Computed values

Formula  Space group  System  experimental value  Method  Remark  Result
AgYSeS  P3m1  +1% biaxial strain in the (0001) plane, other dimensions held  -  HSE06 hybrid DFT  -  computed smallest direct gap 2.630 eV
SrB2SiO6  R-3  -  -  DD-PBE0  -  computed smallest direct gap 9.537 eV
scandium niobate (ScNbO4)  I4_1/amd  -  ScNbO4 (monoclinic wolframite-type, P2/c): band gap 4.8 eV (powder, UV-vis diffuse reflectance)  r2SCAN meta-GGA  -  computed smallest direct gap 3.974 eV
rubidium dibromoiodide (RbIBr2)  R-3m  +1.2% uniaxial strain along [0001]  -  HSE06 hybrid DFT  -  computed smallest direct gap 3.228 eV; hole mass (harmonic mean over directions) 2.148 m_e; energy relative to the unstrained cell 0.205 meV/atom; uniaxial stress, positive in tension 0.107 GPa
Cs2PdCdBr6  I4/mmm  -  -  DD-r2SCANH  -  computed smallest direct gap 2.454 eV; median energy of the optical transitions 7.690 eV
SnZnGePAs  P1  -1% biaxial strain in the (001) plane  -  HSE03+SOC  -  computed smallest direct gap 0.526 eV
Al4InP4Sb  R3m  +2% biaxial strain in the (0001) plane  -  HSE06 hybrid DFT  -  computed smallest direct gap 1.353 eV; hole mass (harmonic mean over directions) 0.288 m_e; energy relative to the unstrained cell 9.241 meV/atom; mean in-plane stress, positive in tension 3.134 GPa
Sn2ZrS5Se  P3m1  on the lattice of TiSn2S5Se  -  HSE06+D3(BJ)  -  computed smallest direct gap 1.896 eV
SrCaY4O8  Amm2  +1.2% biaxial strain in the (001) plane  -  r2SCAN meta-GGA  -  computed smallest direct gap 3.784 eV
cubic perovskite TiSnO3  -  started as Pm-3m  -  DFT (PBEsol)  -  computed smallest direct gap 1.016 eV
Hf3Si3N8  R3  +4.5% biaxial strain in the (0001) plane  -  MS2  -  computed smallest direct gap 3.007 eV
Sn2Be2PAs3  C2  +3% biaxial strain in the (001) plane  -  DSH  -  computed smallest direct gap 1.564 eV
SnSiO4  P2/c  -  -  DFT (PBEsol)  -  computed smallest direct gap 2.631 eV
InRb2Br4Cl  I4mm  -  -  MVS  -  computed smallest direct gap 3.785 eV
Pb3Mg2S3Se2  R-3m  +2% biaxial strain in the (10-10) plane, other dimensions held  -  r2SCAN+rVV10+SOC  -  computed smallest direct gap 0.911 eV
Hg2Cu4SiGeS8  Pm  +0.5% uniaxial strain along [100]  -  CAM-B3LYP  -  computed smallest direct gap 4.275 eV
CdCa4SrSe6  C2/m  -3.6% biaxial strain in the (010) plane  -  r2SCAN0  -  computed smallest direct gap 3.958 eV
molybdenum trioxide (MoO3)  Cmcm  -1.6% biaxial strain in the (100) plane  MoO3 (orthorhombic alpha-MoO3, Pnma): smallest direct gap 3.2 eV (nanostructure, diffuse reflectance spectroscopy)  r2SCAN+rVV10  -  computed smallest direct gap 1.201 eV
SnAu2MgSe4  I-4  -  -  HSE06 hybrid DFT  -  computed smallest direct gap 0.339 eV; hole mass (harmonic mean over directions) 0.135 m_e
In2Al2PAsSb2  Amm2  -  -  HSE06 hybrid DFT  -  computed smallest direct gap 0.799 eV
HfPtSSe3  P3m1  -  -  HSE06+D3(BJ)  -  computed smallest direct gap 1.712 eV
Al2Cu2S3Te  C2  +0.75% biaxial strain in the (100) plane  -  DSH  -  computed smallest direct gap 2.913 eV
Ca3SrS4  P4/mmm  -1.5% uniaxial strain along [110]  -  HSE06 hybrid DFT  -  computed smallest direct gap 3.387 eV; energy relative to the unstrained cell 2.170 meV/atom; uniaxial stress, positive in tension -1.960 GPa
AlB2N3  I-4m2  at 3 GPa  -  GW (G0W0 from HSE06)  -  computed smallest direct gap 5.612 eV
mercury selenide (HgSe)  Pnma  nanosheet, 1 layer  bulk HgSe (F-43m): band gap 0.0 eV (zero-gap material)  r2SCAN+D3(BJ)  doubtful: it relaxed to a cell whose proportions differ from the given one's by over 8%  computed smallest direct gap 1.335 eV
Zr3GeO8  Pmmm  -  -  BEEF-vdW  -  computed smallest direct gap 1.288 eV
Al2GaInP2Sb2  P2  +2.4% biaxial strain in the (001) plane, other dimensions held  -  DFT (PBEsol)  doubtful: the gap is so narrow that the bands may be crossed or inverted  computed smallest direct gap 0.137 eV
SrSnZr2O6  R3  at 16 GPa  -  HSE06 hybrid DFT  -  computed smallest direct gap 3.797 eV; hole mass (harmonic mean over directions) 2.014 m_e
magnesium orthogermanate (Mg2GeO4)  C2/m  on the lattice of Mg2SnO4  Mg2GeO4 (spinel, Fd-3m): optical gap 5.1 eV (film, spectroscopic ellipsometry)  CAM-B3LYP  doubtful: a control may not isolate what it is meant to, or may not be quite as described  computed smallest direct gap 7.896 eV; median energy of the optical transitions 15.34 eV
hafnium titanate (HfTiO4)  P2_1/m  -  -  HSE06 hybrid DFT  -  computed smallest direct gap 5.346 eV
Al3Ga5N8  R3m  -  -  r2SCAN meta-GGA  -  computed smallest direct gap 2.595 eV
InAuI2  C2/m  +1% uniaxial strain along [100]  -  HSE06 hybrid DFT  -  computed smallest direct gap 1.990 eV; energy relative to the unstrained cell 0.027 meV/atom; uniaxial stress, positive in tension 0.026 GPa